* La2Au3Al4Si2 in Cmmm: r²SCAN G-modulus 54.2 GPa, Young's modulus 139 GPa, Poisson's ratio (μ) 0.28, D_calc 7.69 g/cm^3, bulk modulus under hydrostatic loading 105 GPa, universal anisotropy index A^U 0.10
* NaCdAsO4 in Pnma: r²SCAN G-modulus 33.5 GPa, Young's modulus 88.2 GPa, Poisson's ratio (μ) 0.32, D_calc 4.75 g/cm^3, bulk modulus under hydrostatic loading 80.3 GPa, universal anisotropy index A^U 0.14
* ZrV2O6 in Cm: r2SCAN+U G-modulus 75 GPa, Young's modulus 196 GPa
* BeAl2O4 in Pnma: r²SCAN G-modulus 164 GPa, Young's modulus 399 GPa [measured: shear modulus = 160 GPa (chrysoberyl, single crystal, 298 K, isotropic average), Young's modulus = 451 GPa (alexandrite)]
* Ca3YB24 in Cmmm: r²SCAN G-modulus 92.7 GPa, Young's modulus 234 GPa, Poisson's ratio (μ) 0.26, D_calc 2.78 g/cm^3, bulk modulus under hydrostatic loading 162 GPa, universal anisotropy index A^U 3.8
* CoIr2 in P-6m2: r²SCAN G-modulus 153 GPa, Young's modulus 394 GPa
* alpha-PbO2-type GeO2: r²SCAN G-modulus 148 GPa, Young's modulus 375 GPa, Poisson's ratio (μ) 0.26, D_calc 6.35 g/cm^3, bulk modulus under hydrostatic loading 262 GPa, universal anisotropy index A^U 0.09 [measured: bulk modulus = 256 GPa (powder, diamond-anvil X-ray diffraction); GeO2 (amorphous): Poisson's ratio = 0.192, density = 3.63 g/cm³ (290 K); GeO2 (amorphous, vitreous): Young's modulus = 43.3 GPa (298 K); GeO2 (rutile, P42/mnm): shear modulus = 150.9 GPa (293 K, Hill average of single-crystal elastic constants, ultrasonic pulse)]
* CuTiTeO6 in C2/c: r²SCAN G-modulus 47.8 GPa, Young's modulus 122 GPa, Poisson's ratio (μ) 0.27, D_calc 5.46 g/cm^3, bulk modulus under hydrostatic loading 76.0 GPa, universal anisotropy index A^U 1.7